When MoBe$_4$C$_3$ [P6$_3$/mmc, #194] is calculated with DFT (r2SCAN), the E$_{form}$ is -0.3 eV atom⁻¹.
We ran r²SCAN+D4 on lanthanum bromide (LaBr$_3$) [P6$_3$/mmc, #194] and found that its E$_{form}$ is -2.2 eV atom⁻¹. As measured, LaBr3 (P63/m) has a formation enthalpy of -208 kcal/mol (298 K).
We ran DFT-PBE on PdAsSe [P2$_1$3, #198] and found that its E$_{form}$ is -0.4 eV atom⁻¹.
When MgAlPSe [Pmn2$_1$, #31] is calculated with r²SCANh, the E$_{form}$ is -1.1 eV atom⁻¹.
When RbLuSe2 [R-3m] is calculated with DFT-PBE, the E$_{form}$ is -1.7 eV atom⁻¹.
When K4TiMn2As4 [I-42m] is calculated with r²SCANh, the E$_{form}$ is -0.8 eV atom⁻¹.
When K$_4$AuTlSn$_3$ [P1, #1] is calculated with DFT (r2SCAN), the E$_{form}$ is -0.3 eV atom⁻¹.
We ran r²SCAN+rVV10 on RbFeS$_2$ [C2/c, #15] and found that its E$_{form}$ is -1.1 eV atom⁻¹.
When K$_2$Ti(BO$_3$)$_2$ [R-3m, #166] is calculated with hybrid DFT (HSE06), the E$_{form}$ is -2.6 eV atom⁻¹.
When AgScS2 [R-3m] is calculated with DFT (r2SCAN), the E$_{form}$ is -1.4 eV atom⁻¹.
We ran r²SCAN+rVV10 on barium hexafluoroplumbate (BaPbF$_6$) [P-1, #2] and found that its E$_{form}$ is -3.0 eV atom⁻¹.
We ran r²SCAN+rVV10 on Tl$_2$Ba$_3$I$_8$ [Pnma, #62] and found that its E$_{form}$ is -1.7 eV atom⁻¹.
We ran r²SCAN+U on Sr$_3$V$_2$P$_2$O$_6$ [C2/m, #12] and found that its E$_{form}$ is -2.4 eV atom⁻¹.
When HoBi$_2$O$_4$Br [P4/mmm, #123] is calculated with r²SCAN+rVV10, the E$_{form}$ is -2.2 eV atom⁻¹.
When beta-lithium phosphate is calculated with DFT-PBE, the E$_{form}$ is -2.4 eV atom⁻¹. In experiments on it, the formation enthalpy is -2096 kJ/mol (powder, 298.15 K, evaluated thermochemical data).
When As$_2$S [P-1, #2] is calculated with r²SCAN+rVV10, the E$_{form}$ is 0.0 eV atom⁻¹.